trigonal Al2Si2Y in P-3m1
functional: DFT-r2SCAN
highest phonon energy: 48 meV

monoclinic B2CS3Zr6 in C2/m
functional: DFT-r2SCAN
volume: 16 Å³ per atom

B4As3P in P-43m, temperature: 300
functional: Boltzmann equation in PET-MAD, on a structure that the potential relaxed and DFT didn't
share of the lattice thermal conductivity that is tunnelling between modes at 300 K by the Boltzmann equation in a learned potential: 0.18 %
share of the heat-carrying phonons' scattering that is by four-phonon collisions at 300 K by the Boltzmann equation in a learned potential: 7.5 %
free path beyond which half of the heat is carried at 300 K by the Boltzmann equation in a learned potential: 518.8 nm
lattice thermal conductivity along a at 300 K by the Boltzmann equation in a learned potential: 339.51 W/(m K)
lattice thermal conductivity along b at 300 K by the Boltzmann equation in a learned potential: 339.51 W/(m K)
lattice thermal conductivity along c at 300 K by the Boltzmann equation in a learned potential: 339.51 W/(m K)

triclinic AgF6Mo in P-1
functional: r2SCAN+U
hole mass (at 12° from [1−11]): 1.7 m_e
hole mass (at 21° from [11−1]): 3.1 m_e
hole mass (at 7° from [1−1−1]): 14 m_e

B-type Sc2O3 in C2/m
functional: r2SCAN shifted to the HSE06 gap
refractive index at 589 nm (at 8° from a): 2.06
refractive index at 589 nm (along b): 2.11
refractive index at 589 nm (nearly perpendicular to the ab plane): 2.11
experimental value: Sc2O3 (Ia-3): refractive index 1.9943 (single crystal, at 589.3 nm, small-prism refractometry)

Ca2Ir4InGe3 in P-4m2, -3.6% uniaxial strain along [001], other dimensions held
functional: DFT-r2SCAN
mean distance to the nearest neighbour: 2.586 Å
shortest distance from Ca to its first shell of neighbours: 3.191 Å
longest distance from Ca to its first shell of neighbours: 3.360 Å

hexagonal Al5Ba4 in P63/mmc
functional: DFT-r2SCAN
log moment slope with log volume: -0.90
hydrostatic bulk modulus: 29.1 GPa

cinnabar (mercuric sulfide) in P3221
functional: r2SCAN+D3(BJ)
remark: doubtful
lattice constant a: 4.185 Å
experimental value: a = 4.149, c = 9.495 Å (α, cinnabar)

P63/mmc NiAs(10-10) on Pnnm PtGe2(110)
functional: r2SCAN+rVV10
work of separation: 1.48 J/m²
shortest distance across: 2.30 Å
contact potential: 0.70 eV

rhombohedral Cs4I5In in R-3m
functional: r2SCAN+rVV10
magnetic moment: 0.0 μB per atom

CuPtO2 in Pmmm
functional: r2SCAN+U
mean Bader basin volume (Cu): 11.5 Å³
mean Bader basin volume (Pt): 16.2 Å³
mean Bader basin volume (O): 10.0 Å³

rhombohedral Mn6O12Sb in R-3
functional: r2SCAN+U
nearest neighbours (Mn–O): 1.89 Å
nearest neighbours (Sb–O): 1.96 Å

C4H26B14N4O26 in P-1
functional: DFT-HSE06
computed band gap: 7.6 eV

monoclinic Au2Bi4Rh in C2/m
functional: r2SCAN+rVV10
nearest neighbours (Rh–Bi): 2.74 Å
nearest neighbours (Au–Bi): 2.82 Å

orthorhombic Cl2LiO4Sb3 in Amm2, (104) facet
functional: r2SCAN+rVV10
surface energy: 0.5 J/m²

film of rhombohedral BaTiO3(11-20) on monoclinic TiS3(001)
functional: r2SCAN+rVV10
work of separation: 0.328 J/m²
shortest distance across: 2.79 Å
interface dipole: 0.00242 eV

rhombohedral CaLa2O6Sn in R-3
functional: r2SCAN shifted to the HSE06 gap
refractive index at 589 nm (across c): 2.03
refractive index at 589 nm (along c): 1.96

trigonal BaO6PdW in P312
functional: DFT-r2SCAN
shear modulus: 36.5 GPa
Young's modulus: 97.3 GPa
Poisson ratio: 0.33
density: 6.35 g/cm³
hydrostatic bulk modulus: 90.7 GPa
universal anisotropy index: 0.99

Rb3Sc8S12 in P-3m1, (0001) surface
functional: r2SCAN+rVV10
work function: 1.9 eV

tetragonal Ba3Cl2O5Tb2 in I4/mmm
functional: GW (G₀W₀@r2SCAN)
remark: 4f levels left out
computed least direct gap: 5.71 eV
quasiparticle weight at valence top: 0.77
quasiparticle weight at conduction bottom: 0.84

triclinic C20H14N2 in P-1
functional: r2SCAN+rVV10
elastic constant (C44): 9.2 GPa
elastic constant (C55): 8.9 GPa
elastic constant (C66): 16.8 GPa
elastic constant (C14): 5.2 GPa
elastic constant (C15): 4.0 GPa
elastic constant (C16): 8.8 GPa

BaSrMgSb2 in Cmc21, holes
functional: r2SCAN + SOC
remark: The undoped crystal's own electrons and holes change the coefficient by 10 μV/K or more up to 10¹⁸ per cm³ at 900 K, and the second set's often at heavier doping and lower temperature too. Those values hang on the gap, and on giving electrons and holes the same relaxation time. r2SCAN usually makes a gap too narrow. HSE06 gives these bands a gap of 0.86 eV
highest power factor over relaxation time (with a coefficient of at least 100 microvolt per K, 300 K): 3.1 ×10¹⁰ W/(m K² s)

trigonal AgCdP2Sc in P3m1
functional: DFT-HSE06
computed band gap: 1.1 eV

monoclinic Co2La2NiRh in C2/m
functional: DFT-r2SCAN
remark: doubtful: it relaxed to a cell whose proportions differ from the given one's by over 8%
magnetic moment: 0.4 μB per atom

GeS in P63mc, sheet, 2 layers
functional: rev-vdW-DF2
remark: doubtful
surface electron affinity: 5.1 eV
experimental value: GeS (Pnma): surface electron affinity 4.11 eV (photoemission ionisation energy minus band gap)

IrSi/Si(110) interface, with Pt segregation
functional: r2SCAN with HSE06 band edges
remark: this method failed its lab check
electron barrier: 0.69 eV
hole barrier: 0.43 eV

monoclinic Cs2IrK2O6 in C2/m
functional: DFT-r2SCAN
magnetic moment: 0.0 μB per atom

triclinic BaBi6O20P4 in P-1, n-type conduction
functional: HSE06 + SOC
Seebeck coefficient at 600 K (doping 1e+18 per cm³): -727 μV/K
Seebeck coefficient at 600 K (doping 1e+19 per cm³): -528 μV/K
Seebeck coefficient at 600 K (doping 1e+20 per cm³): -329 μV/K
Seebeck coefficient at 600 K (doping 1e+21 per cm³): -126 μV/K

ScPSe3S in P-1
functional: r2SCAN+rVV10 shifted to the HSE06 gap
refractive index at long wavelengths: 2.63
electronic permittivity: 6.92
refractive index at 589 nm: 2.90
birefringence at long wavelengths: 0.274
birefringence at 589 nm: 0.378
onset of direct absorption at 1 per μm: 2.19 eV

γ′-Co3Ta, +0.75% biaxial strain parallel to (001)
functional: EAM (force field)
lowest optical phonon at the zone centre (negative if imaginary): 154.7 cm⁻¹

monoclinic La3Ni2Si4 in C2/m
functional: DFT-r2SCAN
interband ε2 (0.5 eV): 49
interband ε2 (0.75 eV): 41
interband ε2 (1 eV): 27
interband ε2 (1.25 eV): 15
interband ε2 (1.5 eV): 14
interband ε2 (2 eV): 13

SrZrO3 in Pnma
functional: MS2
lattice constant a: 5.836 Å
lattice constant b: 8.201 Å
lattice constant c: 5.785 Å
experimental value: a = 4.088 Å (on the paper's own axes)